Formula & Space group & Case & Method & Remark & Phonon-limited resistivity at 300 K [μΩ cm] & measured \\
\hline
hexagonal TaB2 & - & -2% (11-20) biaxial strain & DFT (PBEsol) & - & 8 & unstrained TaB2 (AlB2 type, P6/mmm): resistivity 33 μΩ cm \\
Nb2MoRu & P4/mmm & - & DFT (PBEsol) & - & 13 & - \\
rock-salt TaC & - & +1.6% (001) biaxial strain & DFT (PBEsol) & - & 18 & unstrained TaC (cubic (A1), Fm-3m): resistivity 25 μΩ cm \\
NbTa2CN2 & P-6m2 & on the lattice of NbW2CN2 & DFT (r2SCAN) & - & 19 & - \\
HfNbC2 & P-3m1 & in the TaNbC2 lattice & DFT (r2SCAN) & - & 49 & - \\
YAs & Fm-3m & in the YSb lattice & DFT (PBEsol) & doubtful & 68 & - \\
MgCoSi & P4/nmm & - & DFT (r2SCAN) & - & 12 & - \\
Sc3InO & Pm-3m & - & DFT (PBEsol) & - & 26 & - \\
WMoIrPt & Pmm2 & - & DFT (PBEsol) & - & 12 & - \\
fcc Au & - & +2% biaxial strain in (001), no Poisson relaxation & DFT (r2SCAN) & - & 4 & unstrained Au (fcc, Fm-3m): resistivity 2.35 μΩ cm (293 K) \\
AlB2-type ScB2 & P6/mmm & sheared by +2.25% between the [11-20] and [1-100] axes & DFT (r2SCAN) & - & 9 & unstrained ScB2 (P6/mmm): resistivity 15 μΩ cm (295 K) \\
CoMoSi4 & P4/mmm & - & DFT (PBEsol) & - & 36 & - \\
TaSiC2 & P3m1 & - & DFT (PBEsol) & - & 67 & - \\
WMoCAl & P3m1 & in the WMoCSi lattice & DFT (PBEsol) & - & 28 & - \\
NiCu3 & P-6m2 & - & DFT (PBEsol) & - & 3 & Cu0.75Ni0.25 (alloy, Fm-3m): resistivity 30.6 μΩ cm (polycrystal, 293 K, annealed, nominal composition) \\
C15 KBi2 & - & - & DFT (PBEsol) & - & 27 & - \\
fluorite-type CoSi2 & Fm-3m & +1.5% axial strain in the [001] direction & DFT (PBEsol) & - & 9 & unstrained CoSi2 (fluorite, Fm-3m): resistivity 15 μΩ cm (298 K, approximate) \\
hexagonal VB2 & - & - & DFT (r2SCAN) & - & 8 & resistivity 13 μΩ cm \\
TiMo2 & I4/mmm & - & DFT (r2SCAN) & - & 10 & - \\
SrCaN & R3m & - & DFT (PBEsol) & - & 11 & - \\
Mo3Ag & Pm-3m & - & DFT (r2SCAN) & - & 12 & - \\
hcp Y & P63/mmc & +1% (0001) biaxial strain & DFT (r2SCAN) & - & 56 & unstrained Y (hcp, P63/mmc): resistivity 58.8 μΩ cm (298 K) \\
LaRu2Si2 & I4/mmm & - & DFT (r2SCAN) & - & 17 & - \\
fcc Cu & - & pressure: 12 GPa & DFT (r2SCAN) & - & 1 & Cu (Fm-3m) at ambient pressure: resistivity 1.69 μΩ cm (293 K, pure) \\